Computed values

## Co3S8 in R-3, #148, double counting: fixed, kelvin: 600
PBEsol+DMFT at 600 K with a fixed double counting results
minimum of the magnetic-ion character at the VBM and at the CBM (DMFT, 0 if gapless or if the gap is set by a wide band): 0.0 %
electronic heat capacity coefficient by DMFT: 15 mJ/(mol K²)

## RuPd3 in Pm-3m, #221
PET-OMAD-S (machine-learned potential) results
orientation-averaged linear thermal expansion coefficient αL(300 K): 11.28 10⁻⁶/K
Grüneisen coefficient at a temperature of 300 K: 2.726
Cp (300 K): 97.48 J/(mol K)
entropy at 298.15 K: 133.44 J/(mol K)

## In2AlN3 in P-3m1, #164
PET-OMAD-S (machine-learned potential) results
lowest ω_opt(Γ) (< 0 if imaginary): 114.0 cm^-1
orientation-averaged linear thermal expansion coefficient αL(300 K): 12.35 10⁻⁶/K
linear thermal expansion coefficient perpendicular to the c axis at 300 K: 13.96 10⁻⁶/K
linear thermal expansivity along c at 300 K: 9.116 10⁻⁶/K
Grüneisen coefficient at a temperature of 300 K: 2.316
Cp (300 K): 124.20 J/(mol K)

## α-CsCl, at 1.5 GPa
GGA-PBEsol results
ε∞ (isotropic average): 3.115
orientation-averaged linear thermal expansion coefficient αL(300 K): 32.54 10⁻⁶/K
Grüneisen coefficient at a temperature of 300 K: 2.001
Cp (300 K): 51.80 J/(mol K)
entropy at 298.15 K: 94.90 J/(mol K)
orientationally averaged refractive index in the long-wavelength limit: 1.765
observed: CsCl (CsCl type, Pm-3m) at ambient pressure: electronic permittivity 2.6 (infrared reflectivity oscillator fit); CsCl (Pm-3m) at ambient pressure: linear thermal expansion coefficient 55.5 10⁻⁶/K (298 to 573 K, thermomechanical analyser), Grüneisen parameter 1.97 (expansion), standard entropy 101.17 J/(mol K) (298 K), refractive index 1.619 (extrapolated to infinite wavelength, coordination number 8); CsCl (bcc, Pm-3m) at ambient pressure: heat capacity 52.5 J/(mol K) (298 K)

## NaI in Fm-3m
GGA-PBEsol results
orientation-averaged linear thermal expansion coefficient αL(300 K): 42.43 10⁻⁶/K
Grüneisen coefficient at a temperature of 300 K: 1.758
Cp (300 K): 52.24 J/(mol K)
entropy at 298.15 K: 97.78 J/(mol K)
observed: linear thermal expansion coefficient 48 10⁻⁶/K (NaCl type), Grüneisen parameter 1.66 (NaCl structure, 298 K, thermodynamic), heat capacity 52.1 J/(mol K) (298 K), standard entropy 99 J/(mol K) (cubic, 298 K)

## antifluorite Li2S in Fm-3m
DFT-LDA results
orientation-averaged linear thermal expansion coefficient αL(300 K): 20.25 10⁻⁶/K
Grüneisen coefficient at a temperature of 300 K: 1.187
Cp (300 K): 62.82 J/(mol K)
entropy at 298.15 K: 56.67 J/(mol K)
observed: standard entropy 60.7 J/(mol K) (cubic, 298 K)

## 3C-SiC in F-43m, at 2 GPa
PET-OMAD-S (machine-learned potential) results
orientation-averaged linear thermal expansion coefficient αL(300 K): 2.241 10⁻⁶/K
Grüneisen coefficient at a temperature of 300 K: 0.675
Cp (300 K): 27.20 J/(mol K)
entropy at 298.15 K: 17.250 J/(mol K)
observed: SiC (3C, F-43m) at ambient pressure: heat capacity 26.6 J/(mol K) (polycrystal, 298 K, CVD, commercial PureSiC grade); SiC (cubic, beta, F-43m) at ambient pressure: standard entropy 16.61 J/(mol K) (298.15 K); SiC (phase not stated) at ambient pressure: Grüneisen parameter 0.76 (300 K); SiC (β, F-43m) at ambient pressure: linear thermal expansion coefficient 4.4 10⁻⁶/K (ceramic, sintered with B and C additives)

## OsSbS in P2_1/c, #14
r²SCAN, harmonic results
ratio of upper to lower edge energy of the lowest-energy phonon gap with the r2SCAN meta-GGA (taken as 1 if gapless): 1.27
r2SCAN ZPE: 41.6 meV/atom
entropy of lattice vibrations at 298 K at the r2SCAN level: 81.6 J/(mol K)

## Ag2HgSnS4 in I-4, #82
PBEsol, harmonic results
PBEsol first phonon gap edge ratio (upper/lower, 1 if gapless): 1.11
PBEsol zero-point energy: 30.2 meV/atom
PBEsol vibrational entropy S_vib at 298 K: 319.2 J/(mol K)

## Y4PdGa12 in Im-3m, #229
PBEsol, quasi-harmonic to first order, at constant pressure, with the electrons' part, if any results
molar heat capacity Cp at 300 K using the PBEsol functional: 420 J/(mol K)

## NaInSe2 in R-3m, #166
PET-OMAD-S (machine-learned potential) results
lowest ω_opt(Γ) (< 0 if imaginary): 92.90 cm^-1
orientation-averaged linear thermal expansion coefficient αL(300 K): 19.01 10⁻⁶/K
linear thermal expansion coefficient perpendicular to the c axis at 300 K: 18.74 10⁻⁶/K
linear thermal expansivity along c at 300 K: 19.54 10⁻⁶/K
Grüneisen coefficient at a temperature of 300 K: 1.334
Cp (300 K): 98.88 J/(mol K)

## LaLuIClO6 in P2_1/m, #11, element: I
a learned potential, harmonic, on a structure that the potential relaxed and DFT didn't results
MLIP ratio of the top to the bottom of the first phonon gap (1 if gapless): 1.04
zero-point energy from a machine-learned potential: 65.0 meV/atom
vibrational contribution to the entropy at T = 298 K (ML potential): 220 J/(mol K)
I phonon band center (MLIP): 294 cm^-1

## 2H-LiNbS2 in P63/mmc
GGA-PBEsol results
entropy at 298.15 K: 83.92 J/(mol K)

## NbO in Pm-3m, #221
PET-OMAD-S (machine-learned potential) results
lowest ω_opt(Γ) (< 0 if imaginary): 141.4 cm^-1
orientation-averaged linear thermal expansion coefficient αL(300 K): 5.584 10⁻⁶/K
Grüneisen coefficient at a temperature of 300 K: 1.435
Cp (300 K): 41.14 J/(mol K)
entropy at 298.15 K: 42.98 J/(mol K)
observed: linear thermal expansion coefficient 4.8 10⁻⁶/K (295 to 1123 K, quoted in a table), heat capacity 9.86 cal/(mol K) (298 K), standard entropy 48 J/(mol K) (cubic, 298 K)

## NaCo(CO3)2 in R-3
PBEsol, harmonic, at constant volume results
harmonic lattice specific heat at 298 K computed with the PBEsol functional: 150 J/(mol K)

## B1 LiF, at 15 GPa
PET-OMAD-S (machine-learned potential) results
orientation-averaged linear thermal expansion coefficient αL(300 K): 18.41 10⁻⁶/K
Grüneisen coefficient at a temperature of 300 K: 1.578
Cp (300 K): 37.40 J/(mol K)
entropy at 298.15 K: 26.94 J/(mol K)
observed: LiF (Fm-3m) at ambient pressure: linear thermal expansion coefficient 37 10⁻⁶/K (273 to 373 K), Grüneisen parameter 1.63 (298 K), heat capacity 41.6 J/(mol K) (298.15 K, evaluated compilation), standard entropy 35.66 J/(mol K) (single crystal, 298.15 K, low-temperature calorimetry)

## KCdSb in P4/nmm, #129
PET-OMAD-S (machine-learned potential) results
lowest ω_opt(Γ) (< 0 if imaginary): 40.62 cm^-1
orientation-averaged linear thermal expansion coefficient αL(300 K): 29.33 10⁻⁶/K
linear thermal expansion coefficient perpendicular to the c axis at 300 K: 31.70 10⁻⁶/K
linear thermal expansivity along c at 300 K: 24.57 10⁻⁶/K
Grüneisen coefficient at a temperature of 300 K: 1.513
Cp (300 K): 76.38 J/(mol K)

## ordered Sn0.125Si0.875 in P-4m2, #115
PET-OMAD-S (machine-learned potential) results
lowest ω_opt(Γ) (< 0 if imaginary): 65.57 cm^-1
orientation-averaged linear thermal expansion coefficient αL(300 K): 1.892 10⁻⁶/K
Grüneisen coefficient at a temperature of 300 K: 0.280
Cp (300 K): 20.81 J/(mol K)
entropy at 298.15 K: 23.32 J/(mol K)

## LaPtIn in P-62m, #189
PBEsol with the coupling to phonons results
electronic specific heat coefficient γ: 7.54 mJ/(mol K²)
observed: Sommerfeld coefficient 7.35 mJ/(mol K²) (at a low temperature, from the heat capacity, on a polycrystal)

## NiCuAl in P3m1, #156
PET-OMAD-S (machine-learned potential) results
lowest ω_opt(Γ) (< 0 if imaginary): 114.4 cm^-1
orientation-averaged linear thermal expansion coefficient αL(300 K): 14.36 10⁻⁶/K
linear thermal expansion coefficient perpendicular to the c axis at 300 K: 14.06 10⁻⁶/K
linear thermal expansivity along c at 300 K: 14.95 10⁻⁶/K
Grüneisen coefficient at a temperature of 300 K: 1.959
Cp (300 K): 69.75 J/(mol K)

## Na3BaSrN in P3m1, #156
PBEsol, harmonic, at constant volume results
harmonic lattice specific heat at 298 K computed with the PBEsol functional: 144.6 J/(mol K)

## ZrMnRh2 in Fm-3m
PBEsol, harmonic results
PBEsol first phonon gap edge ratio (upper/lower, 1 if gapless): 1
PBEsol zero-point energy: 30.3 meV/atom
PBEsol vibrational entropy S_vib at 298 K: 131.6 J/(mol K)
harmonic lattice specific heat at 298 K computed with the PBEsol functional: 94.4 J/(mol K)

## rhombohedral Al4C3 in R-3m, #166, at 20 GPa
PET-OMAD-S (machine-learned potential) results
entropy at 298.15 K: 79.52 J/(mol K)
observed: Al4C3 (R-3m) at ambient pressure: standard entropy 89 J/(mol K) (298 K)

## PtCu3 in Pm-3m
GGA-PBEsol results
lowest ω_opt(Γ) (< 0 if imaginary): 143.8 cm^-1
orientation-averaged linear thermal expansion coefficient αL(300 K): 11.39 10⁻⁶/K
Grüneisen coefficient at a temperature of 300 K: 2.095
Cp (300 K): 97.68 J/(mol K)
entropy at 298.15 K: 135.20 J/(mol K)

## Ba2Eu2P2O in I4/mmm
PBEsol, harmonic results
PBEsol first phonon gap edge ratio (upper/lower, 1 if gapless): 1.43
PBEsol zero-point energy: 26.6 meV/atom
PBEsol vibrational entropy S_vib at 298 K: 279.3 J/(mol K)
harmonic lattice specific heat at 298 K computed with the PBEsol functional: 165.9 J/(mol K)

## KMgSb in P4/nmm, #129, element: K
r²SCAN, harmonic results
ratio of upper to lower edge energy of the lowest-energy phonon gap with the r2SCAN meta-GGA (taken as 1 if gapless): 1.29
r2SCAN ZPE: 25.3 meV/atom
entropy of lattice vibrations at 298 K at the r2SCAN level: 116.7 J/(mol K)
r2SCAN harmonic phonon heat capacity at 298 K: 71.7 J/(mol K)
potassium phonon band centre ωav (r2SCAN): 102 cm^-1
one-dimensional root-mean-square displacement of potassium at 298 K from r2SCAN: 0.149 Å

## hcp Zr
GGA-PBEsol results
lowest ω_opt(Γ) (< 0 if imaginary): 66.34 cm^-1
orientation-averaged linear thermal expansion coefficient αL(300 K): 5.282 10⁻⁶/K
Grüneisen coefficient at a temperature of 300 K: 0.847
Cp (300 K): 25.00 J/(mol K)
entropy at 298.15 K: 40.95 J/(mol K)
observed: linear thermal expansion coefficient 5.9 10⁻⁶/K (hcp, 293 to 313 K), Grüneisen parameter 0.82 (298 K), heat capacity 6.06 cal/(mol K) (α, 298 K), standard entropy 38.9 J/(mol K) (hcp, 298 K)

## KNiAlF6 in P312, #149, element: F
harmonic phonons (r²SCAN+rVV10, with PBE+U's Born charges) results
ratio of upper to lower edge energy of the lowest-energy phonon gap with the r2SCAN meta-GGA (taken as 1 if gapless): 1.08
r2SCAN ZPE: 58.0 meV/atom
entropy of lattice vibrations at 298 K at the r2SCAN level: 200.7 J/(mol K)
r2SCAN harmonic phonon heat capacity at 298 K: 180.9 J/(mol K)
fluorine phonon band centre ωav (r2SCAN): 328 cm^-1
one-dimensional root-mean-square displacement of fluorine at 298 K from r2SCAN: 0.124 Å

## LiHoF4 in P4/nbm, #125
r²SCAN+rVV10, harmonic results
ratio of upper to lower edge energy of the lowest-energy phonon gap with the r2SCAN meta-GGA (taken as 1 if gapless): 1
r2SCAN ZPE: 54.6 meV/atom
entropy of lattice vibrations at 298 K at the r2SCAN level: 130.8 J/(mol K)

## rock salt SnSe in Fm-3m, #225
PET-OMAD-S (machine-learned potential) results
orientation-averaged linear thermal expansion coefficient αL(300 K): 20.57 10⁻⁶/K
Grüneisen coefficient at a temperature of 300 K: 2.169
Cp (300 K): 51.02 J/(mol K)
entropy at 298.15 K: 95.92 J/(mol K)
observed: SnSe (Pnma): heat capacity 47.44 J/(mol K) (polycrystal, 295 K, differential scanning calorimetry), standard entropy 86.2 J/(mol K) (298 K)

## NaAuSn in Pnma
a learned potential, quasi-harmonic to first order, at constant pressure, on a structure that the potential relaxed and DFT didn't results
heat capacity at constant pressure at 300 K by a learned potential: 74.4 J/(mol K)

## Mg2TiSiO6 in R3, #146
PET-OMAD-S (machine-learned potential) results
orientation-averaged linear thermal expansion coefficient αL(300 K): 7.289 10⁻⁶/K
Grüneisen coefficient at a temperature of 300 K: 1.270
Cp (300 K): 176.1 J/(mol K)
entropy at 298.15 K: 133.4 J/(mol K)